| Compound | Space group | System | Functional | V/N [Å3/atom] | measured |
|---|---|---|---|---|---|
| Co20Al3B6 | No. 225 | - | r2SCAN meta-GGA | 10 | - |
| EuHCl | P4/nmm | +1% uniaxial strain along [110] | r2SCAN meta-GGA | 19 | - |
| Cu2InAlSe3S | P1 | - | HSE06 hybrid DFT | 23 | - |
| IrGe | Pnma | - | r2SCAN meta-GGA | 16 | volume 15.37 Å³/atom (diffraction) |
| Rb3NbSeTe3 | No. 160 | +1.2% biaxial strain in the (0001) plane | DFT-LDA | 38 | - |
| PbCdSn2Se4 | P-1 | - | DFT (PBEsol) | 26 | - |
| Hf3NbC4 | No. 123 | - | HSE06 hybrid DFT | 12 | - |
| pyrochlore Lu2Zr2O7 | No. 227 | - | DFT (PBEsol) | 13 | - |
| alpha-KYbW2O8 | - | - | PBE+D3 | 13 | - |
| ordered In0.75Al0.25P | No. 160 | - | PET-MAD-S 1.6 (machine-learned potential) | 24 | - |
| V4Ga3Al2 | No. 12 | - | r2SCAN meta-GGA | 14 | - |
| Sc2FeAlC | P4/mmm | at 12 GPa | r2SCAN meta-GGA | 14 | - |
| Sr2HfNbO6 | No. 12 | - | r2SCAN meta-GGA | 13 | - |
| ordered Ga2Se2.5S0.5 | No. 8 | - | vdW-DF3-opt1 | 23 | - |
| ScRh3Si7 | R-3c | - | r2SCAN meta-GGA | 15 | volume 14.56 Å³/atom (diffraction) |
| Ca2Pt2GaSn3 | No. 8 | - | PET-MAD-S 1.6 (machine-learned potential) | 22 | - |
| BaGa2O4 | No. 8 | - | r2SCANh | 15 | - |
| Nb3Se5 | No. 1 | - | r2SCAN meta-GGA | 21 | - |
| Tl2ZrCl4IBr | No. 8 | +3% biaxial strain in the (001) plane | DFT (PBEsol) | 32 | - |
| rhombohedral KNbO3 | R3m | -1.5% biaxial strain in the (11-20) plane | HSE06 hybrid DFT | 13 | unstrained KNbO3 (P4mm): volume 12.98 Å³/atom (diffraction) |
| Ti3Mn8Ga | No. 8 | - | r2SCAN meta-GGA | 14 | - |
| Ca2AgSi3 | No. 70 | - | r2SCAN meta-GGA | 21 | Ca2AgSi3 (Fmmm): volume 21.55 Å³/atom (diffraction) |
| Sr4TiCoO8 | No. 65 | at 8 GPa | DFT (PBEsol) | 12 | - |
| Na2AuCl | No. 225 | - | PET-OMat-S (machine-learned potential) | 24 | - |